DFT results

compound, space group, system, functional, remark, result, measured
trigonal CdMnSnCl6, P-31c, -, r2SCAN+U+rVV10, -, Sn 5p electron count per atom (filled states) 1.3; Cl 3p electron count per atom (filled states) 5.6; band center ε_3p − E_VBM of occupied Cl states -2.76 eV, -
scheelite-type LuVO4, -, "La substitutional on vanadium, 25% La substitution", HSE06, doubtful, computed largest gap near EF 2.245 eV, undoped LuVO4 (I41/amd): band gap 3.79 eV (normal-incidence reflectance maximum)
orthorhombic La3NbO7, Cmcm, positive charge carriers (holes), HSE06 with spin–orbit coupling, -, thermopower at 900 K for a doping level of 1e+18 cm⁻³ 753 uV/K; thermopower at 900 K for a doping level of 1e+19 cm⁻³ 554 uV/K; thermopower at 900 K for a doping level of 1e+20 cm⁻³ 357 uV/K; thermopower at 900 K for a doping level of 1e+21 cm⁻³ 169 uV/K, -
Zr3NiRhCuAl3, P-6, -, r²SCAN, -, magnitude of CQ(Cu) 9.52 MHz; highest Cu NQR frequency 4.76 MHz; EFG Vzz (Al) -0.81 ×10²¹ V/m²; (Vxx − Vyy)/Vzz at the Al site 0.80; magnitude of CQ(Al) 2.88 MHz; highest Al NQR frequency 0.787 MHz, -